Calculated properties

Task: estimate the DFT-r2SCAN result for ZrTaNb2N4 (space group P4mm, tetragonal).
Answer: theoretical band-gap energy 0.00 eV

Task: estimate the DFT-r2SCAN result for ordered Mn2OI1.5Br0.5 (space group Amm2, orthorhombic).
Answer: maximal altermagnetic spin-splitting energy 0.74 eV, average altermagnetic (AM) splitting of opposite-spin bands 0.241 eV and altermagnetic (AM) stabilisation energy ΔE = min(E_non-AM) − min(E_AM) 0.2 meV per magnetic atom

Q: What does DFT-r2SCAN give for Rb2Li2ZrTe4 (space group C2/m)?
A: The magnetic moment per atom is 0.00 μB/atom.

Q: What does r2SCAN+rVV10 give for Cs2GeBr6 (space group Fm-3m, cubic)?
A: The magnetic moment per atom is 0.00 μB/atom.

Q: What does anisotropic Eliashberg theory in r2SCAN give for SrNiN (space group P42/mmc)?
A: The anisotropic Eliashberg T_c (r2SCAN) is 0.0 K.

Q: What does GLLB-SC give for Bi2CdS4 (space group I-42d)?
A: The theoretical band-gap energy is 2.02 eV.

Q: What does DFT-PBEsol give for wurtzite ZnS (space group P6_3mc, hexagonal) (under uniaxial strain of -2% in the [0001] direction)?
A: The theoretical direct band gap is 2.233 eV.
In the lab, unstrained ZnS (2H, P63mc) shows a band gap of 3.91 eV (2 K, gap at Gamma).

Q: What does r2SCAN+rVV10 give for CsAuSe2 (space group C2/c, monoclinic) (remark: without LO-TO splitting)?
A: The highest optical phonon frequency at Γ is 265 1/cm.

Q: What does DFT-PBEsol give for antiperovskite La3InN?
A: The density of states within about 0.2 eV of the Fermi energy is 0.503 states/eV per atom, the isotropic shear modulus μ (Hill approximation) is 45.36 GPa, the Young's modulus E in the Hill approximation is 112.4 GPa, the elastic stiffness constant C11 is 142.4 GPa, the elastic stiffness constant C12 is 36.65 GPa and the elastic stiffness constant C44 is 40.93 GPa.

Task: estimate the DFT-PBEsol result for rock-salt LaS (space group Fm-3m, cubic).
Answer: V/N 24.5 A^3/atom
In the lab, it shows a volume of 24.24 Å³/atom (diffraction).

Q: What does r2SCAN+rVV10 give for CsNO2 (space group Amm2, orthorhombic)?
A: The theoretical direct gap E_g^dir is 2.94 eV.

Q: What does DFT-PBE give for ScAl3O6 (10-10) (space group P-3m1, trigonal) (film thickness 8.2 Å)?
A: The theoretical direct band gap is 3.144 eV.

Q: What does DFT-r2SCAN give for LiMgGa (space group P3m1, trigonal)?
A: The V/N is 17.5 A^3/atom.

Q: What does GLLB-SC give for cubic BN?
A: The effective mass of electrons is 0.39 m_e.

Q: What does DFT (LDA) give for ordered In0.4Ga0.4Al0.2P (11-20) (space group R3m, rhombohedral) (film thickness 7.9 Å) (remark: doubtful: it includes the strain energy of another functional's geometry)?
A: The E_surf is 0.84 J/m2.

Task: estimate the MACE-MPA-0 (machine-learned potential) result for RuCo3Si8 (space group Cmmm, orthorhombic).
Answer: V/N 13.5 A^3/atom